Simulation summary

tetragonal AgZr2 (#139) by rVV10 -> ΔHf -0.1 eV atom⁻¹
InTi4N5 (R-3m) by r2SCAN meta-GGA -> ΔHf -1.6 eV atom⁻¹
orthorhombic antimony trioxide (#56) by r2SCAN meta-GGA -> ΔHf -1.4 eV atom⁻¹; vs measured: formation enthalpy -708.7 kJ/mol (298 K, assessed thermochemical value)
CsCl-type ruthenium monosilicide (#221) by PET-MAD-S 1.6 (machine-learned potential) -> ΔHf -0.7 eV atom⁻¹; vs measured: RuSi (phase not stated): formation enthalpy -84.5 kJ/mol (298 K)
Sc3In2Al3N8 (R3m) by SevenNet-0 (machine-learned potential) -> ΔHf -1.0 eV atom⁻¹
FeNiZn4CdAg (Pmm2), 2 + 2 superlattice by SOGGA (remark: doubtful: it includes the strain energy of another functional's geometry) -> ΔHf 0.0 eV atom⁻¹
RbMgPO4 (Pna21) by r2SCAN meta-GGA -> ΔHf -2.7 eV atom⁻¹
rhombohedral HgS2Zr (#166) by SG4 (remark: doubtful: it includes the strain energy of another functional's geometry) -> ΔHf -1.1 eV atom⁻¹
trigonal CdF9Ni2Rb3 (#164) by r2SCAN+U -> ΔHf -2.7 eV atom⁻¹
tetragonal AlCaGe2Mg (#119) by r2SCAN+D3(BJ) (remark: doubtful: it includes the strain energy of another functional's geometry) -> ΔHf -0.4 eV atom⁻¹
RbFeTaSe3 (P21/m) by r2SCAN meta-GGA -> ΔHf -0.9 eV atom⁻¹
eta-AuSn4 (#68) by HSE06, corrected for spin-orbit coupling -> ΔHf 0.0 eV atom⁻¹; vs measured: AuSn4 (phase not stated): formation enthalpy -9.25 kcal/mol (298.15 K)
monoclinic AuF6Mn (#15) by r2SCAN+U -> ΔHf -1.9 eV atom⁻¹
monoclinic Cl11FrHg5 (#12) by r2SCAN+rVV10 -> ΔHf -1.0 eV atom⁻¹
scheelite-type calcium molybdate (#88) by HSE06 hybrid DFT -> ΔHf -2.5 eV atom⁻¹; vs measured: formation enthalpy -1546 kJ/mol (298 K, Kubaschewski's thermochemical tables)
tetragonal Al2BaGa2PbSe8 (#89) by MS0 -> ΔHf -1.0 eV atom⁻¹
rhombohedral AgNi8Y3 (#160) by r2SCAN meta-GGA -> ΔHf -0.3 eV atom⁻¹
tetragonal AlFeK2O4 (#82) by r2SCAN+U -> ΔHf -2.3 eV atom⁻¹
ZrPd5Au2 (Pbam) by r2SCAN meta-GGA -> ΔHf -0.5 eV atom⁻¹
InGaF4 (Cmcm) by r2SCAN meta-GGA -> ΔHf -2.5 eV atom⁻¹
fluorite europium(II) fluoride by DFT (PBE) -> ΔHf -3.8 eV atom⁻¹; vs measured: formation enthalpy -1188 kJ/mol (298 K, Knudsen effusion with gas dissociation energy)
tetragonal CuHfZr2 (#123) by r2SCAN+SOC -> ΔHf -0.1 eV atom⁻¹
L12 InZr3 by r2SCAN meta-GGA -> ΔHf -0.3 eV atom⁻¹
cubic AlIrRhZn (#215) by PET-OMAD-S (machine-learned potential) -> ΔHf -0.7 eV atom⁻¹
tetragonal Ba6Bi3O2 (#139) by DFT-LDA -> ΔHf -1.8 eV atom⁻¹
orthorhombic BaCa2Zn2 (#65) by SOGGA -> ΔHf -0.1 eV atom⁻¹
tetragonal AuCaCd3 (#107) by LAK (remark: doubtful: it includes the strain energy of another functional's geometry) -> ΔHf -0.3 eV atom⁻¹
rhombohedral Ca4MgTe5 (#166) by SOGGA (remark: doubtful: it includes the strain energy of another functional's geometry) -> ΔHf -1.4 eV atom⁻¹
LiYSn (P-62m) by r2SCAN meta-GGA -> ΔHf -0.8 eV atom⁻¹
monoclinic AgAuPd3 (#12) by r2SCAN meta-GGA -> ΔHf -0.1 eV atom⁻¹
orthorhombic O3Pb2Zn (#71) by HSE06 hybrid DFT -> ΔHf -0.9 eV atom⁻¹
rhombohedral BiCl6Na2Rb (#146) by r2SCAN+rVV10 -> ΔHf -1.8 eV atom⁻¹